- IrLa3Br3 (I4132, #214): r2SCAN+rVV10 shear modulus 8.2 GPa, Young's modulus 22.8 GPa, Poisson ratio 0.38, density 6.34 g/cm³, hydrostatic bulk modulus 32.9 GPa, universal anisotropy index 1.3
- TiNiTeO6 (P42nm, #102): r2SCAN shear modulus 96 GPa, Young's modulus 248 GPa
- W2RuTe4 (P1, #1): r2SCAN+rVV10 shear modulus 26.5 GPa, Young's modulus 67.0 GPa, Poisson ratio 0.27, density 9.18 g/cm³, hydrostatic bulk modulus 47.4 GPa, universal anisotropy index 2.3
- Sb4TeSe5 (P21/m, #11): r2SCAN+rVV10 shear modulus 14 GPa, Young's modulus 35 GPa
- MnCaO2 (I-42d, #122): r2SCAN shear modulus 21 GPa, Young's modulus 59 GPa
- tau-boride Ni21Tm2B6: r2SCAN shear modulus 87.0 GPa, Young's modulus 231 GPa, Poisson ratio 0.33, density 9.27 g/cm³, hydrostatic bulk modulus 222 GPa, universal anisotropy index 0.02
- Sc6GeTe5 (C2/m, #12): r2SCAN shear modulus 37.7 GPa, Young's modulus 94.8 GPa, Poisson ratio 0.26, density 5.45 g/cm³, hydrostatic bulk modulus 65.0 GPa, universal anisotropy index 0.54
- In3Ir2NiY3 (P-62m, #189): r2SCAN shear modulus 42.1 GPa, Young's modulus 112 GPa, Poisson ratio 0.33, density 9.42 g/cm³, hydrostatic bulk modulus 110 GPa, universal anisotropy index 0.57
- Zn2NiCa8 (C2/m, #12): r2SCAN shear modulus 8.2 GPa, Young's modulus 21.8 GPa, Poisson ratio 0.33, density 2.30 g/cm³, hydrostatic bulk modulus 21.2 GPa, universal anisotropy index 4.8
- Al10Os2Yb (Cmcm, #63): r2SCAN shear modulus 77.7 GPa, Young's modulus 194 GPa, Poisson ratio 0.24, density 6.52 g/cm³, hydrostatic bulk modulus 126 GPa, universal anisotropy index 0.15
- Sc2Te (I4/mmm, #139): r2SCAN shear modulus 42.9 GPa, Young's modulus 108 GPa, Poisson ratio 0.26, density 5.29 g/cm³, hydrostatic bulk modulus 74.7 GPa, universal anisotropy index 0.51
- Zn2PtIrCo2Ti2 (P-4m2, #115): r2SCAN shear modulus 71.4 GPa, Young's modulus 191 GPa, Poisson ratio 0.33, density 11.2 g/cm³, hydrostatic bulk modulus 191 GPa, universal anisotropy index 2.0
- Al6AuCuY2 (P4mm, #99): r2SCAN shear modulus 47.4 GPa, Young's modulus 122 GPa, Poisson ratio 0.29, density 5.31 g/cm³, hydrostatic bulk modulus 95.9 GPa, universal anisotropy index 0.80
- In2Zr3HfC2 (P3m1, #156): r2SCAN shear modulus 92.2 GPa, Young's modulus 223 GPa, Poisson ratio 0.21, density 8.05 g/cm³, hydrostatic bulk modulus 129 GPa, universal anisotropy index 0.06
- InZnAgTe3 (Cc, #9): r2SCAN+rVV10 shear modulus 16 GPa, Young's modulus 44 GPa
- Al3Ag2 (Immm, #71): r2SCAN shear modulus 28.7 GPa, Young's modulus 78.5 GPa, Poisson ratio 0.37, density 6.03 g/cm³, hydrostatic bulk modulus 99.6 GPa, universal anisotropy index 1.3
- Y4PNS2 (P2/m, #10): r2SCAN shear modulus 71.8 GPa, Young's modulus 175 GPa, Poisson ratio 0.22, density 4.83 g/cm³, hydrostatic bulk modulus 105 GPa, universal anisotropy index 0.39
- LaRhHg (Cmcm): r2SCAN shear modulus 23 GPa, Young's modulus 63.7 GPa
- Co3Te4 (C2/m, #12): r2SCAN shear modulus 43.4 GPa, Young's modulus 107 GPa, Poisson ratio 0.23, density 8.00 g/cm³, hydrostatic bulk modulus 65.5 GPa, universal anisotropy index 0.25
- PtNi3Te8 (C2/m, #12): r2SCAN+rVV10 shear modulus 29.5 GPa, Young's modulus 75.1 GPa, Poisson ratio 0.27, density 8.28 g/cm³, hydrostatic bulk modulus 47.8 GPa, universal anisotropy index 2.2
- dimagnesium tricarbide (C2/m, #12): r2SCAN shear modulus 68.8 GPa, Young's modulus 173 GPa, Poisson ratio 0.25, density 2.59 g/cm³, hydrostatic bulk modulus 113 GPa, universal anisotropy index 2.2; vs experiment: density 2.58 g/cm³ (β, monoclinic), bulk modulus 103 GPa (powder, X-ray diffraction in a diamond anvil cell)
- CuGeAsS (Pca21, #29): r2SCAN+rVV10 shear modulus 39 GPa, Young's modulus 101 GPa
- In3RhSc3Ge2 (P-62m, #189): r2SCAN shear modulus 56.1 GPa, Young's modulus 141 GPa, Poisson ratio 0.26, density 6.78 g/cm³, hydrostatic bulk modulus 97.8 GPa, universal anisotropy index 0.16
- Ni2CoMo (I-4m2, #119): r2SCAN shear modulus 105 GPa, Young's modulus 274 GPa, Poisson ratio 0.31, density 9.73 g/cm³, hydrostatic bulk modulus 234 GPa, universal anisotropy index 0.74